According to PET-OMat-S (machine-learned potential), hexagonal intermetallic MnCuGa (space group No. 194) has a volume of 13.4 Å³ per atom.
According to r2SCAN, monoclinic lithium gold chloride (LiAuCl4) (space group No. 15) has a volume of 25.2 Å³ per atom.
According to r2SCAN+D3(BJ)-ATM, monoclinic strontium magnesium oxide (Sr5MgO6) (space group No. 12) has a volume of 15.8 Å³ per atom.
At the r2SCAN level, tetragonal Al4GaN2As3 (space group No. 119) shows a volume of 16.8 Å³ per atom.
According to r2SCAN+U, triclinic erbium manganese oxide (Er8Mn7O24) (space group No. 2) has a volume of 11.0 Å³ per atom.
According to HSE06, tetragonal barium gold germanide (BaAuGe3) (space group No. 107) has a volume of 22.6 Å³ per atom.
According to BEEF-vdW, cubic intermetallic TiRhCuGa (space group No. 216) has a volume of 14.3 Å³ per atom.
At the r2SCAN level, trigonal intermetallic CuAuAgIn2 (space group No. 156) shows a volume of 19.5 Å³ per atom.
According to LDA, Ba2AgSbO6 (space group I4/m) has a volume of 13.9 Å³ per atom.
According to r2SCAN, orthorhombic intermetallic ThIn (space group No. 57) has a volume of 29.5 Å³ per atom. Experiment gives ThIn (Pbcm) a volume of 29.22 Å³/atom (diffraction).
At the r2SCAN level, orthorhombic strontium gallium oxide (Sr2Ga2O5) (space group No. 46) shows a volume of 13.2 Å³ per atom.
According to r2SCAN, rhombohedral intermetallic Y4PdAu2Zn (space group No. 166) (+1% uniaxial strain along [11-20]) has a volume of 22.6 Å³ per atom.
According to r2SCAN, monoclinic zirconium niobium germanide (Zr2Nb2Ge3) (space group No. 12) (+2.25% biaxial strain in the (001) plane) has a volume of 19.1 Å³ per atom.
According to MACE-MPA-0 (machine-learned potential), orthorhombic ordered Hf0.75Zr0.25O2 (space group No. 47) has a volume of 11.0 Å³ per atom.
According to LDA, trigonal intermetallic U4ReOsAl6 (space group No. 164) (+4.5% uniaxial strain along [0001]) has a volume of 17.5 Å³ per atom.
According to r2SCAN, orthorhombic Ga5InPAs5 (space group No. 25) has a volume of 23.2 Å³ per atom.